Calculated properties

Q: What does r2SCAN meta-GGA give for Cs2SrCdBr6 [Fm-3m]?
A: The computed bandgap is 3.72 eV.

Task: estimate the HSE06 hybrid DFT result for monoclinic Na$_{2}$HoIO$_{6}$ [P2$_{1}$/c, monoclinic] (remark: 4f levels left out).
Answer: computed bandgap 4.67 eV

Task: estimate the HSE06 hybrid DFT result for triclinic Cu$_{3}$Mo$_{2}$O$_{8}$(OH)$_{2}$ [P$\bar{1}$, triclinic].
Answer: computed bandgap 3.83 eV

Q: What does r2SCAN+rVV10 give for orthorhombic C$_{20}$H$_{30}$Br$_{2}$Th [Fmm2, orthorhombic]?
A: The computed bandgap is 3.05 eV.

Task: estimate the HSE06 hybrid DFT result for cubic Hf$_{3}$WC$_{4}$ [Pm$\bar{3}$m, cubic].
Answer: computed bandgap 0.00 eV

Q: What does an optimally tuned hybrid with spin-orbit coupling give for monoclinic W$_{2}$SiS$_{6}$ [P2, monoclinic]?
A: The computed bandgap is 2.16 eV.

Q: What does r2SCAN meta-GGA give for tetragonal Ba$_{2}$PdIn$_{4}$Ga$_{3}$ [P$\bar{4}$m2, tetragonal]?
A: The computed bandgap is 0.00 eV.

Task: estimate the r2SCAN+rVV10 result for orthorhombic GeO [Imm2, orthorhombic].
Answer: computed bandgap 2.59 eV

Task: estimate the DD-PBE0 result for rhombohedral MgGaAlO$_{4}$ [R3m, rhombohedral] (lattice parameters set to MgInAlO$_{4}$ values).
Answer: computed bandgap 4.73 eV

Task: estimate the HSE06+D3 result for monoclinic Li$_{2}$CO$_{3}$.
Answer: computed bandgap 7.27 eV
Experimentally, it has an optical gap of 7.5 eV (roughly, between 7.1 and 7.6 eV by the onset's assumed shape, at 295 K, by reflection electron energy loss spectroscopy).

Task: estimate the r2SCAN meta-GGA result for cubic La$_{4}$NiIn$_{12}$ [Im$\bar{3}$m, cubic].
Answer: computed bandgap 0.00 eV

Task: estimate the HLE16 result for ScNbO4 [Cmmm] (-1.6% uniaxial strain along [100]).
Answer: computed bandgap 2.20 eV
In experiments on unstrained ScNbO4 (monoclinic wolframite-type, P2/c), the band gap is 4.8 eV (powder, UV-vis diffuse reflectance).

Q: What does HSE06 hybrid DFT give for La3CoSb [Pm-3m]?
A: The computed bandgap is 0.00 eV.

Q: What does HSE06 hybrid DFT give for orthorhombic RbPbCuF$_{6}$ [Imma, orthorhombic]?
A: The computed bandgap is 1.53 eV.

Q: What does r2SCAN+U give for monoclinic Ra$_{2}$CeTaO$_{6}$ [C2/m, monoclinic]?
A: The computed bandgap is 0.99 eV.

Task: estimate the HSE06 hybrid DFT result for triclinic BaGa$_{2}$SiSe$_{6}$ [P1, triclinic].
Answer: computed bandgap 3.04 eV
Experimentally, BaGa2SiSe6 (trigonal, R3) has a band gap of 2.88 eV.